Computed values

[MN15-L] ordered MgHf0.5Ti0.5N2 (space group P2/m), +1.5% strain along [001], no Poisson relaxation: theoretical energy band gap = 1.18 eV
[r2SCAN] Ba4Pd3Ag (space group Pmm2): partial DOS of Ba 5d states at E_F per eV and Ba atom = 0.50, partial DOS of Pd 4d states at E_F per eV and Pd atom = 0.070, partial DOS of Ag 4d states at E_F per eV and Ag atom = 0.018
[HSE06] GaNb3S6 (space group P6322): ρ_calc = 5.09 g/cc, formation energy ΔE_cp relative to the most competing phases = 48 meV atom⁻¹
[r2SCAN] AgCuSc2O4 (space group P-6m2): largest linear electro-optic coefficient = 0.18 pm/V, (n³r)_max = 2.46 pm/V, maximum electro-optic figure of merit n³r/ε (ε along the field) = 0.17 pm/V
[HSE06] β-gallium oxide (space group C2/m), chlorine diffusing interstitially, -1 charge state: [0 1 0] migration barrier = 0.24 eV
[r2SCAN+rVV10] Li2OsBr6 (space group P-31m), 189Os Mössbauer spectrum: Os Mössbauer isomer shift with respect to the ¹⁸⁹Ir source = 1.15 mm/s
[r2SCAN] ordered Mg0.8Cd0.2S (space group I-4m2): largest linear electro-optic coefficient = 0.74 pm/V, (n³r)_max = 6.03 pm/V, maximum electro-optic figure of merit n³r/ε (ε along the field) = 0.89 pm/V
[r2SCAN+rVV10] Cs2Li3Br5 (space group C2/m): C46 = 0.0 GPa
[r2SCAN] Ca3Ir2Zn9 (space group Immm): B_0 = 74 GPa
[r2SCAN+rVV10] TlScP2S7 (space group C2): ρ_calc = 3.37 g/cc
[HSE06] 4H-silicon carbide, nearest-neighbor P_Si–N_C pair: (2+/0) level relative to the valence band maximum = 2.02 eV, (2+/0) level's depth below the conduction band minimum = 1.12 eV
[r2SCAN] TaCoB2 (space group Pnma): mean imaginary part of the interband dielectric function from 800 to 2500 nm = 51
[r2SCAN with HSE06 band edges] ordered Ga1.5Al0.5O3 (space group P-1), V_O center, Wyckoff position 2i (0.23, 0.33, 0.39), at the chemical potential limit that most favours the defect (remark: further charges may be stable): formation energy ΔE_f with the Fermi level at the center of the bandgap = 0.71 eV
[r2SCAN] Ta5Nb7 (space group Cmmm): G-modulus = 42.1 GPa, E = 117 GPa, Poisson's coefficient ν = 0.40, ρ_calc = 11.9 g/cc, incompressibility K = 187 GPa, elastic anisotropy index Aᵁ = 0.41
[HISS+SOC] hR24-tungsten triboride: softest optical mode frequency at q = 0 (negative if unstable) = 205.2 cm-1
[r2SCAN] TiVMoB6 (space group P6mm): G-modulus = 228 GPa, E = 542 GPa
[r2SCAN+rVV10] Bi4TeS5 (space group C2/m): V_zz at the Te nucleus = -19.4 ×10²¹ V/m², Te quadrupolar asymmetry parameter η_Q = 0.93
[r2SCAN] Tb2Cr2C3 (space group C2/m): volume = 13.6 Å³ per atom
[HSE06] Mg5CdS6 (space group C2/m): theoretical energy band gap = 3.06 eV
[r2SCAN+rVV10] RbAgCrTe3 (space group P21/m): ρλ along the worst axis = 899 ×10⁻¹⁶ Ω m², spin polarisation of the current = 2 %
[r2SCAN+rVV10] C11H8BrNO3 (space group P-1): energy above the convex hull = 356 meV atom⁻¹, cohesive energy of the solid = 5.08 eV atom⁻¹, ρ_calc = 1.84 g/cc
[rMS-RPBEl] Ti3Co2Cu (space group P4/mmm), +3% (001) biaxial strain, out-of-plane dimension fixed: theoretical energy band gap = 0.00 eV
[r2SCAN] Ta4CTe5 (space group C2/m): shortest Ta–C bond length = 2.08 angstrom, shortest Ta–Te bond length = 2.76 angstrom
[r2SCAN+rVV10] LaCrSb3 (space group Pbcm): d ln μ/d ln V of the magnetic moment μ = 0.72, incompressibility K = 66.4 GPa; vs experiment: bulk modulus = 79.8 GPa (orthorhombic Pbcm, 300 K, synchrotron powder XRD in diamond anvil cell)
[r2SCAN with spin–orbit coupling] CuScHfSe4 (space group Imma), electrons (remark: The undoped crystal's own electrons and holes change the coefficient by 10 μV/K or more up to 10¹⁹ per cm³ at 300 K, up to 10¹⁹ at 600 K and up to 10²⁰ at 900 K, and the second set's often at heavier doping and lower temperature too. Those values hang on the gap, and on giving electrons and holes the same relaxation time. r2SCAN usually makes a gap too narrow. HSE06 gives these bands a gap of 0.47 eV): maximum power factor per unit relaxation time (PF/τ) for Seebeck magnitudes ≥ 100 μV/K at 300 K = 1.6 ×10¹⁰ W/(m K² s), maximum power factor per unit relaxation time (PF/τ) for Seebeck magnitudes ≥ 100 μV/K at 600 K = 4.7 ×10¹⁰ W/(m K² s)
[r2SCAN+U+rVV10 shifted to the HSE06 gap] Rb2MnHCl6 (space group I4/mmm): theoretical onset energy in excess of the band gap E_g = 0.22 eV, photon energy hν at the 10 per micron onset of direct absorption = 2.90 eV, α at 589 nm (direct transitions only) = 0.00 per μm, limiting efficiency of a 0.5-micrometre-thick solar cell based on the direct absorption spectrum = 9.2 %
[r2SCAN with spin–orbit coupling] Ge5Te4Se (space group C2/m), electrons (remark: The undoped crystal's own electrons and holes change the coefficient by 10 μV/K or more up to 10¹⁸ per cm³ at 300 K, up to 10¹⁹ at 600 K and up to 10²⁰ at 900 K, and the second set's often at heavier doping and lower temperature too. Those values, of which some even have their sign reversed, hang on the gap, and on giving electrons and holes the same relaxation time. r2SCAN usually makes a gap too narrow. HSE06 gives these bands a gap of 0.28 eV): Seebeck coefficient at 300 K and a carrier concentration of 1e+20 cm⁻³ = -124 μV K⁻¹, Seebeck coefficient at 300 K and a carrier concentration of 1e+21 cm⁻³ = -56 μV K⁻¹
[HSE06] amorphous HfSiO4, F on O's site, mean over sites (remark: this method failed its lab check; a learned potential made the glass): defect U_eff, charge state 0 = -0.60 eV
[r2SCAN] Zr5Sn3S (space group P63/mcm): average Bader charge of Zr = 1.24 e, average Bader charge of Sn = -1.58 e, average Bader charge of S = -1.47 e
[r2SCAN] Rh2MnSi (space group Fm-3m): average Bader charge of Rh = -0.72 e, average Bader charge of Mn = 0.89 e, average Bader charge of Si = 0.54 e
[r2SCAN+U] RaEu2NiO5 (space group Immm): hole eff. mass (a direction) = 0.91 m_0, b-axis hole effective mass = 3.2 m_0, hole effective mass along the c axis = 3.3 m_0
[r2SCAN] SrWON2 (space group P21/c): energy above the convex hull = 15 meV atom⁻¹, cohesive energy of the solid = 6.03 eV atom⁻¹, ρ_calc = 8.11 g/cc, formation enthalpy with spin-orbit coupling = -1.577 eV atom⁻¹